DFT results

Crystal  Symmetry  Case  Theory  V/N [Å3/atom]  experiment
BaAgZn2Ga  Imm2  at 2 GPa  vdW-DF3-opt1  21.2  -
AuB2  P6/mmm  -  AM05  10.7  volume = 10.02 Å³/atom (diffraction)
Sc3InSe6  R3  -  r²SCAN  24.7  -
NH4CdCl3  Pnma  -  r²SCAN+rVV10  14.5  -
CdIr3O8  Cmmm  -  r²SCAN  11.3  -
Pa2O5  C2/c  -  r²SCAN  16.5  -
RaY2Si2O7F2  P-1  -  r²SCAN  13.7  -
PbV2O7  P-1  -  r²SCAN+U  17.2  -
Lu2TaNbO8  C2  -  PBEsol  11.7  -
Na2CuRhF8  C2/m  -  r²SCAN+U  13.2  -
Sc3Pd2CuAl3  P-62m  -  r²SCAN  17.1  -
Mg2Cd2HgSe5  Imm2  -  HSE06  28.0  -